{"compound": "CoGeTa", "space_group": "F4̄3m", "method": "DFT-r2SCAN", "mean Bader basin volume (Ta) [Å³]": 14.4, "mean Bader basin volume (Co) [Å³]": 13.9, "mean Bader basin volume (Ge) [Å³]": 17.2}
{"compound": "AlF₅Sr", "space_group": "P2₁/c", "method": "DFT-r2SCAN", "energy above hull [meV/atom]": 0.0, "cohesive energy [eV/atom]": 5.45, "density [g/cm³]": 3.93}
{"compound": "TlBaSBr", "space_group": "R3m", "method": "r2SCAN+rVV10", "layer step in vacuum level [eV]": 2.10, "layer thickness between outermost nuclei [Å]": 5.17, "layer strain when freed [%]": -0.3, "layer spacing in the crystal [Å]": 7.92, "shortest contact between layers [Å]": 3.68}
{"compound": "Ca₂Ge₂HfO₁₀Zr", "space_group": "P1̄", "method": "DFT-r2SCAN", "mean electron mass [m_e]": 0.49}
{"compound": "Ba2Zn4Ge3Si", "space_group": "P-4m2", "method": "DFT-r2SCAN", "field gradient Vzz (Ba) [×10²¹ V/m²]": 3.70, "field gradient's asymmetry (Ba)": 0.10, "quadrupole coupling size (Ba) [MHz]": 21.1, "highest NQR line (Ba) [MHz]": 10.6, "field gradient Vzz (Si) [×10²¹ V/m²]": -5.47, "field gradient's asymmetry (Si)": 0.00}
{"compound": "U4Os7Ge6", "space_group": "Im-3m", "method": "DFT-r2SCAN", "net moment [μB/atom]": 0.43}
{"compound": "Mg2HfRh5B2", "space_group": "P4/mbm", "method": "DFT-r2SCAN", "interband ε2 (0.5 eV)": 101, "interband ε2 (0.75 eV)": 41, "interband ε2 (1 eV)": 22, "interband ε2 (1.25 eV)": 18, "interband ε2 (1.5 eV)": 18, "interband ε2 (2 eV)": 19}
{"compound": "AlMnPt", "space_group": "P6₃/mmc", "method": "DFT-r2SCAN", "states at the Fermi level per eV per atom of its element (Mn 3d)": 0.27, "states at the Fermi level per eV per atom of its element (Pt 5d)": 0.17, "states at the Fermi level per eV per atom of its element (Al 3p)": 0.30}
{"compound": "CoIrLaO₆", "space_group": "P312", "system": "P = 8 GPa", "method": "DFT-r2SCAN", "volume [Å³/atom]": 12.2}
{"compound": "beta-C₂NiO₄", "method": "r2SCAN+U", "net moment [μB/atom]": 0.00}
{"compound": "Cd17Ge2Te17", "space_group": "Pmm2", "method": "r2SCAN+rVV10", "net moment [μB/atom]": 0.00}
{"compound": "BiSb₃Te₆", "space_group": "Pm", "system": "2D slab, number of layers: 2", "method": "PET-OMat-S+D3(BJ) (machine-learned potential)", "cleavage energy [J/m2]": 0.39}
{"compound": "smithsonite (CO₃Zn)", "space_group": "R3̄c", "method": "DFT-HSE06", "calculated band gap [eV]": 5.83}
{"compound": "CdIn₂Na₃O₆", "space_group": "C2/m", "method": "DFT-HSE06", "sizes of the largest moments within atomic spheres (O) [μB]": 0.23, "sizes of the largest moments within atomic spheres (Cd) [μB]": 0.11}
{"compound": "half-Heusler BiPdY", "space_group": "F4̄3m", "system": "(1 0 0) face, YBi-terminated, with Pd beneath", "method": "DFT-r2SCAN", "work function [eV]": 3.11}
{"compound": "B₆Co₂₁Mn₂", "space_group": "Fm3̄m", "method": "DFT-r2SCAN", "site moments (Mn) [μB]": 3.46, "site moments (B) [μB]": -0.13}
{"compound": "C15 Co₂Sc", "method": "BEEF-vdW", "lattice constant a [Å]": 6.940, "observed": "a = 6.89 Å (diffraction)"}
{"compound": "Ga₃In₂P₃Se₃", "space_group": "Pmm2", "method": "DFT-r2SCAN", "density [g/cm³]": 4.767, "mean distance to the nearest neighbour [Å]": 2.419, "lattice constant a [Å]": 3.950, "lattice constant b [Å]": 12.16, "lattice constant c [Å]": 5.574, "mean distance from the Se site to its first shell of neighbours [Å]": 2.552}
{"compound": "At₂Ge", "space_group": "R3̄m", "method": "r2SCAN shifted to the HSE06 gap+SOC", "refractive index at 589 nm (across c)": 4.45, "refractive index at 589 nm (along c)": 3.65}
{"compound": "Br₆Li₂Mn", "space_group": "P3̄1m", "method": "r2SCAN+U+rVV10", "field gradient Vzz (Li) [×10²¹ V/m²]": 0.005, "field gradient's asymmetry (Li)": 0.00, "quadrupole coupling size (Li) [MHz]": 0.0051, "highest NQR line (Li) [MHz]": 0.0025, "field gradient Vzz (Mn) [×10²¹ V/m²]": -0.059, "field gradient's asymmetry (Mn)": 0.00}
{"compound": "Al₂As₃PSr₃", "space_group": "C2", "method": "DFT-PBEsol", "hole mass (harmonic mean over directions) [m_e]": 0.295, "shear modulus (Hill average) [GPa]": 29.81, "Young's modulus (Hill average) [GPa]": 74.71, "highest zone-centre vibration of the computed cell [cm⁻¹]": 387.3, "energy of mixing from Sr3Al2P4 and Sr3Al2As4 in the C2/c structure [meV/atom]": -6.777, "Poisson's ratio (Hill average)": 0.253}
{"compound": "Al₂CuMo", "space_group": "Cmmm", "method": "DFT-r2SCAN", "resistivity times mean free path along worst axis [×10⁻¹⁶ Ω m²]": 12.7}
{"compound": "GeIr₂Mg₄Si", "space_group": "P6̄m2", "system": "As atom occupying a Ge lattice site, 1 out of 4", "method": "optPBE-vdW", "substitution energy [eV]": 0.09}
{"compound": "CdZnS2", "space_group": "P3m1", "method": "DFT-r2SCAN", "distance to the next valence band [eV]": 0.00}